First-principles data

| compound | space group | theory | result | experiment |
|---|---|---|---|---|
| strontium silver magnesium fluoride (SrAgMgF₆) | P4₂nm | DFT-HSE06 | calculated least direct gap 2.56 eV | - |
| Pb2SiSe4 | P21/c | DFT-HSE06 | calculated least direct gap 2.21 eV; calculated band gap with spin-orbit coupling 1.94 eV; calculated least direct gap with spin-orbit coupling 1.94 eV | - |
| CuH₂P₂O₇ | C2/c | r2SCAN+rVV10 | calculated least direct gap 2.13 eV | - |
| barium cobalt tantalum oxide (Ba₂CoTaO₆) | I4/mmm | DFT-HSE06 | calculated least direct gap 2.63 eV; calculated band gap with spin-orbit coupling 2.55 eV | - |
| NaCe(CO3)2 | Pmc21 | DFT-HSE06 | calculated least direct gap 4.68 eV | - |
| cadmium zinc selenide (CdZn₄Se₅) | I-4m2 | DFT-HSE06 | calculated least direct gap 2.06 eV; calculated band gap with spin-orbit coupling 1.92 eV; density 5.26 g/cm³; energy above competing phases 8 meV/atom | Cd0.2Zn0.8Se (alloy, zincblende, F-43m): band gap = 2.37 eV (film, 300 K, spectroscopic ellipsometry) |
| BiO(IO₃) | Pca2₁ | HSEsol | calculated least direct gap 3.93 eV | - |
| Sc3AsO7 | C2221 | DFT-HSE06 | calculated least direct gap 5.28 eV; calculated band gap with spin-orbit coupling 5.07 eV | - |
| strontium calcium telluride (SrCa₂Te₃) | Immm | DFT-HSE06 | calculated least direct gap 3.06 eV; calculated band gap with spin-orbit coupling 2.03 eV; calculated least direct gap with spin-orbit coupling 2.81 eV | - |
| indium gallium antimonide (In₃Ga₂Sb₅) | C2 | r2SCAN+rVV10 | calculated least direct gap 0.22 eV | - |
| CaTiW(PO₄)₃ | Cc | DFT-HSE06 | calculated least direct gap 1.82 eV | - |
| MgCd2P2 | P-3m1 | DFT-HSE06 | calculated least direct gap 1.19 eV; calculated band gap with spin-orbit coupling 0.94 eV | - |
| C₄H₈F₄O₂Te | C2/c | DFT-HSE06 | calculated least direct gap 5.30 eV; calculated band gap with spin-orbit coupling 5.16 eV; calculated least direct gap with spin-orbit coupling 5.19 eV | - |
| SrYCuSeS₂ | Cmcm | DFT-r2SCAN | calculated least direct gap 1.59 eV | - |
| strontium zinc fluoride (SrZnF₄) | P2₁/c | DFT-HSE06 | calculated least direct gap 7.27 eV; calculated band gap with spin-orbit coupling 7.14 eV | - |
| rubidium copper phosphide (Rb₅CuP₂) | P6₃/mmc | DFT-HSE06 | calculated least direct gap 1.03 eV; calculated band gap with spin-orbit coupling 0.81 eV | - |